Measurements on unstrained CaO (NaCl type, Fm-3m) find a static permittivity of 11.8. When burnt lime (under uniaxial strain of -0.8% in the [110] direction) is calculated with r²SCAN, the ε_s is 13.9.
We ran HSE06 on manganese gallium sulfide (#164) (remark: not the ground state; doubtful: it includes the strain energy of another functional's geometry) and found that its formation energy per atom is -0.90 eV atom⁻¹.
We ran r²SCAN on amorphous Hf0.9Ti0.1O2 on monolayer MoS2 (remark: a learned potential made the glass; this method failed its lab check) and found that its gate dielectric density is 8.658 g/cm3 and its electronic contribution to the insulator's dielectric constant is 4.245.
When a (110) slab of Sc5Ag4Al (#123) (4.8 Å thick) is calculated with r²SCAN, the γ_surf is 1.28 J/m².
We ran r²SCAN on CaMg2Cu2Sn2 (#166) and found that its formation energy per atom is -0.31 eV atom⁻¹.
When In2Al2BP5 (Cm) (+2.4% biaxial strain in the (010) plane) is calculated with GFN1-xTB (tight binding), the cell volume per atom is 21.7 Å³/atom.
When C4H22Cl3O10Pr (P-1) is calculated with r2SCAN+rVV10, the Pugh's ratio B/G is 2.52, the longitudinal acoustic velocity is 4.47 km/s, the v_t is 2.28 km/s, the average speed of sound is 2.55 km/s, the Debye temperature θ_D is 361 K and the κ_L,min is 1.1 W/m-K.
Experimentally, CeYbS3 (Pnma) has a volume of 22.73 Å³/atom (193 K, diffraction). When CeYbS3 (#63) is calculated with r²SCAN, the cell volume per atom is 23.3 Å³/atom.
When NiMnF6 (#148) is calculated with r2SCAN+U, the magnitude of C_Q(Mn) is 2.84 MHz, the highest NQR transition frequency for Mn is 0.853 MHz, the main component V_zz of the EFG tensor at F is 16.3 ×10²¹ V/m² and the quadrupole asymmetry parameter for fluorine is 0.22.
We ran r2SCAN+rVV10 on ordered Mg0.4Cd0.6Se (#119) and found that its E_hull is 12 meV per atom, its energy of cohesion is 3.13 eV atom⁻¹ and its ρ_calc is 4.73 g/cm3.
When Cs2RbIrCl6 (#225) is calculated with r2SCAN+rVV10, the E_hull is 8 meV per atom, the energy of cohesion is 3.53 eV atom⁻¹, the ρ_calc is 4.07 g/cm3 and the ΔH_f (incl. SOC) is -1.749 eV atom⁻¹.
We ran r²SCAN on Fr2AgGaF6 (#225) (under biaxial strain of -1.5% in the (111) plane) and found that its lowest zone-center optical phonon frequency (negative if imaginary) is 60.97 1/cm.